Calculated properties

BiFeO3 (C2/c) was studied in r2SCAN, where its Curie temperature equals 596 K, its mean field temperature equals 820 K, its Curie Weiss temperature equals -801 K and its magnon bandwidth equals 97 meV. Experiment gives BiFeO3 (R3c) a highest magnon energy of 72.5 meV (at 5 K, by inelastic neutron scattering, on co-aligned single crystals).
Ta4NiP (P4/mcc) was studied in PBEsol+SOC, where its plasma energy equals 2.8 eV, its root mean square Fermi speed equals 0.24 ×10⁶ m/s, its coupling weighted logarithmic mean phonon energy equals 16 meV, its coupling weighted root mean square phonon energy equals 20 meV, its lambda times mean square phonon energy equals 230 meV² and its phonon energy below which half of lambda lies equals 15 meV.
Within r2SCAN, monoclinic MgHfNb2N4 (P2/m, monoclinic) is found to have an elastic constant (C46) of 56.7 GPa.
Within HSE06, cubic HfAuSn (F-43m, cubic) is found to have an elastic constant C44 of 35.53 GPa, a Poisson's ratio (Hill average) of 0.385, a longitudinal speed of sound in a polycrystal of 3.644 km/s, a transverse speed of sound in a polycrystal of 1.578 km/s and an elastic Debye temperature of 188.1 K.